Simulation summary

1. fergusonite LaNbO4 (C2/c): r2SCAN average volume per atom 14 Å³ per atom; vs lab value: volume = 13.95 Å³/atom (diffraction)
2. Ce3LaO4 (Pm-3m, No. 221): r²SCAN+U average volume per atom 16 Å³ per atom
3. BaCa6Sr12 (R-3, No. 148): r2SCAN average volume per atom 53 Å³ per atom
4. BaCu2Zn3 (Cmcm): r2SCAN average volume per atom 18 Å³ per atom
5. YInS2 (R-3m): SevenNet-l3i5 (machine-learned potential) average volume per atom 26 Å³ per atom
6. Pd4InGaAl4 (C2/m): PBEsol average volume per atom 17 Å³ per atom
7. SrZnSbH (P4/nmm): r2SCAN average volume per atom 21 Å³ per atom
8. C5HfNb2Si2 (P3m1, No. 156): PBEsol average volume per atom 13 Å³ per atom